DFT results

At the r2SCAN+rVV10 with HSE06 band edges level, O-site N in Te2SeO7 in Pmn21, orthorhombic (4b site (0.16, 0.43, 0.24), in equilibrium with the compound's decomposition products) shows a formation energy with Fermi level in mid gap of 3.55 eV.
According to r2SCAN with spin–orbit coupling, gamma-NaBH4 has a valence spin splitting of 0.00 meV, a valence spin splitting coefficient α of 0.00 eV Å, a conduction spin splitting of 0.00 meV and a conduction spin splitting coefficient α of 0.00 eV Å.
At the SevenNet-l3i5+D3(BJ) (machine-learned potential) level, Al2Si4Se11 in P-1, triclinic shows a lowest optical phonon at the zone centre (negative if imaginary) of -73.80 cm⁻¹.
According to hybrid DFT (HSE06), CaIrO3-type MgGeO3 (+2.25% axial strain along [010] at fixed cross-section) has a calculated band gap of 4.54 eV. As measured, unstrained MgGeO3 (Pbca) has an optical gap of 5.68 eV (polycrystal, 295 K, diffuse reflectance).